First-principles data

Ti₄CN (Cmmm) was studied in PET-MAD-S 1.6 (machine-learned potential), where its V/N equals 13 Å^3/atom.
natroxalate (disodium oxalate) was studied in r²SCAN+rVV10, where its V/N equals 11 Å^3/atom. Experimentally, it has a volume of 11.71 Å³/atom (140 K, diffraction).
Within r²SCAN, Ba₅SrO₂S₄ (C2/m) is found to have a V/N of 28 Å^3/atom.
Nb₂Co₁₂As₇ (P6̄) was studied in r²SCAN, where its V/N equals 13 Å^3/atom.
PdLi8 (I4/mmm) was studied in MACE-MPA-0 (machine-learned potential), where its V/N equals 17 Å^3/atom.
Within GFN1-xTB (tight binding), Ru₇Cu (Cmm2) is found to have a V/N of 14 Å^3/atom.
Ga₇AlSe₅S₃ (P3m1) (at 3 GPa) was studied in MACE-MPA-0+D3(BJ) (machine-learned potential), where its V/N equals 22 Å^3/atom.
Within r²SCAN+rVV10, NaSb₃O₄Cl₂ (Amm2) is found to have a V/N of 17 Å^3/atom.
Mn₁₁Sn₈ (Pnma) was studied in r²SCAN, where its V/N equals 19 Å^3/atom.
Within r²SCAN, Y₆NiGa₃Ge₂ (P2₁/m) is found to have a V/N of 23 Å^3/atom.
InAl₃N₂As₂ (P3m1) (-1% biaxial strain in the (11-20) plane) was studied in r²SCAN, where its V/N equals 17 Å^3/atom.
Within GGA-PBEsol, ScHf₂Fe₉ (R3̄m) (-3% uniaxial strain along [0001]) is found to have a V/N of 13 Å^3/atom.
K₃NaAg₂SbBi (Pm) was studied in SevenNet-l3i5 (machine-learned potential), where its V/N equals 34 Å^3/atom.
Within r²SCAN, MnPd6Cu2 (C2/m) is found to have a V/N of 14 Å^3/atom.
Within r²SCAN+rVV10, CuReBr₆ (C2/m) is found to have a V/N of 27 Å^3/atom.
Within vdW-DF2, Mg₃PCl₃ (Pm) is found to have a V/N of 28 Å^3/atom.
Within r²SCAN+rVV10, In₂Te (P3̄m1) is found to have a V/N of 30 Å^3/atom.
Within r²SCAN, Li3PaHf2Se6 (C2/m) is found to have a V/N of 21 Å^3/atom.
ZrInSn₂ (P4/mmm) was studied in optB88-vdW, where its V/N equals 24 Å^3/atom.
TlAgZrTeSeS (P21/m) was studied in r²SCAN+rVV10, where its V/N equals 26 Å^3/atom.
Within r²SCAN+rVV10, Nb₃P₂ (P4/m) is found to have a V/N of 16 Å^3/atom.
LiCe(BH4)3Cl (I-43m) was studied in r²SCAN, where its V/N equals 11 Å^3/atom.
Rb₅Ce₂Br₁₂ (C2/m) was studied in r²SCAN+U, where its V/N equals 39 Å^3/atom.
Within r²SCAN+rVV10, Rb4NaTl3I8 (R-3m) is found to have a V/N of 44 Å^3/atom.